DFT results

Calculations on alpha′-Ga₂S₃ (Cc) with HSE06 hybrid DFT yield a theoretical lowest direct bandgap of 2.95 eV and a theoretical Eg (with SOC) of 2.95 eV. As measured, it has a band gap of 3.2 eV.
With HSE06 hybrid DFT, we obtain for BiYbBr₆ (R3) a theoretical lowest direct bandgap of 2.22 eV.
With HSE06 hybrid DFT, we obtain for Li₂O (Fm3̄m) (at the r²SCAN equilibrium geometry) a theoretical lowest direct bandgap of 7.16 eV.
With HSE06 hybrid DFT, we obtain for C38H8F20Mo2N2O8 (P-1) a theoretical lowest direct bandgap of 1.94 eV and a theoretical Eg (with SOC) of 1.93 eV.
Calculations on Sc₂GeTe₄ (C2/m) with HSE06 hybrid DFT yield a theoretical lowest direct bandgap of 1.56 eV, a theoretical Eg (with SOC) of 1.22 eV, a theoretical density of 5.36 g/cc and an energy relative to competing phases of 43 meV atom⁻¹.
Calculations on MgCs₄Sb₂ (R3̄m) with HSE06 hybrid DFT yield a theoretical lowest direct bandgap of 1.42 eV and a theoretical Eg (with SOC) of 1.13 eV.
Calculations on AgCs₅I₄ (P4/m) with HSE06 hybrid DFT yield a theoretical lowest direct bandgap of 2.08 eV and a theoretical Eg (with SOC) of 1.93 eV.
With r2SCAN+rVV10, we obtain for BiHo₂Rb₃S₆ (C2/m) (remark: 4f levels left out) a theoretical lowest direct bandgap of 3.33 eV.
With HSE06 hybrid DFT, we obtain for RuNiCsBr₆ (P312) a theoretical lowest direct bandgap of 1.96 eV.
Calculations on 1T-ZrS2 (P-3m1) (on the r2SCAN+rVV10 structure) with G₀W₀@r2SCAN, plus r2SCAN's shift by spin-orbit coupling yield a theoretical lowest direct bandgap of 2.60 eV.
With HSE06 hybrid DFT, we obtain for CuLiO₂ (I4₁/amd) a theoretical lowest direct bandgap of 2.04 eV, a theoretical density of 5.12 g/cc and an energy relative to competing phases of 100 meV atom⁻¹.
Calculations on CuAsO₄ (I4̄) with r2SCAN meta-GGA yield a theoretical lowest direct bandgap of 1.24 eV.
Calculations on PrFrSe₄ (P4/nbm) with r2SCAN+rVV10 (remark: 4f levels left out) yield a theoretical lowest direct bandgap of 1.38 eV, a theoretical Eg (with SOC) of 0.87 eV and a theoretical direct gap Eg,dir with spin-orbit coupling included of 1.36 eV.
Calculations on FeBiO₄ (Cmmm) with HSE06 hybrid DFT yield a theoretical lowest direct bandgap of 1.26 eV and a theoretical Eg (with SOC) of 1.29 eV.
Calculations on cubic WNiSr₂O₆ (Fm3̄m) with HSE06 hybrid DFT yield a theoretical lowest direct bandgap of 4.51 eV and a theoretical Eg (with SOC) of 4.43 eV. Measurements on WNiSr2O6 (I4/m) find a band gap of 3.3 eV (powder, UV-vis diffuse reflectance).
Calculations on Zn₃MgSi₃As₆Se (R3) with r2SCANh yield a theoretical lowest direct bandgap of 2.36 eV and a theoretical density of 4.48 g/cc.